DFT results

Calculations on rhombohedral thallium yttrium neptunium sulfide Tl3Y3NpS8 [No. 166] with DFT-HSE06 yield a theoretical VBM–CBM gap of 1.84 eV.
With DFT-HSE06, we obtain for CH2ON4 [P41212] a theoretical VBM–CBM gap of 5.94 eV.
Calculations on orthorhombic potassium zinc arsenide K2Zn5As4 [No. 63] with DFT-HSE06 yield a theoretical VBM–CBM gap of 1.08 eV.
With PBEsol0, we obtain for BaNiTe2O8 [R-3] (spins up-up-down) a theoretical VBM–CBM gap of 3.10 eV.
Calculations on LaCeCu2O2Te2 [P4mm] with DFT-HSE06 yield a theoretical VBM–CBM gap of 2.15 eV.
Calculations on monoclinic CoCdGe2O6 [No. 15] with r2SCAN+U yield a theoretical VBM–CBM gap of 1.74 eV.
With DFT-HSE06, we obtain for orthorhombic barium cadmium bismuth antimonide Ba2CdBiSb [No. 36] a theoretical VBM–CBM gap of 0.77 eV.
Calculations on hexagonal Fe-Zn compound Fe3Zn4 [No. 176] with DFT-r2SCAN yield a theoretical VBM–CBM gap of 0.00 eV.
With GW (G0W0 from r2SCAN), we obtain for tetragonal BaSrTi2O6 (BST50) [No. 123] (start: r²SCAN) a theoretical VBM–CBM gap of 3.49 eV. When Ba0.5Sr0.5TiO3 (alloy, Pm-3m) is measured, the optical gap is 3.05 eV (film, spin-coated at 5500 rpm on Si(100), annealed 850 C, reflectance Tauc plot).
With DFT-HSE06, we obtain for monoclinic C12H8Br2N2O2Ru [No. 7] a theoretical VBM–CBM gap of 3.08 eV.
Calculations on monoclinic indium aluminum phosphide In2AlP3 [No. 8] with HSE12 yield a theoretical VBM–CBM gap of 2.43 eV.
Calculations on half-Heusler NiScSb with DFT-HSE06 yield a theoretical VBM–CBM gap of 0.39 eV. Experimentally, NiScSb (F-43m) has a band gap of 0.38 eV (Arrhenius fit of resistivity).
Calculations on monoclinic HfGeSi2O8 [No. 6] with GW (G0W0 from r2SCAN) yield a theoretical VBM–CBM gap of 4.27 eV.
Calculations on monoclinic Al2Si2SbP [No. 7] (superlattice, 2/2 stacking) with MS2 yield a theoretical VBM–CBM gap of 0.90 eV.
With r2SCAN+rVV10, we obtain for orthorhombic Li2GeTe3 [No. 36] a theoretical VBM–CBM gap of 1.03 eV.
With DFT-HSE06, we obtain for orthorhombic Cs2Te (caesium telluride) [No. 62] a theoretical VBM–CBM gap of 2.65 eV. Experimentally, it has a band gap of 3.3 eV.